Computed values

Mg₂Cd₂HgTe₅ [R3m] was studied in PET-MAD-S 1.6 (machine-learned potential), where its volume equals 34.7 Å³ per atom.

Within DFT-PBEsol, LiZnN [F-43m] is found to have a volume of 9.6 Å³ per atom. Experimentally, LiZnN (F-43m) has a volume of 9.67 Å³/atom (diffraction).

LiTaN₂ [R3̄m] was studied in optB86b-vdW, where its volume equals 10.4 Å³ per atom.

Na2Sn2I3Br3 [R3] was studied in r2SCAN+rVV10, where its volume equals 35.5 Å³ per atom.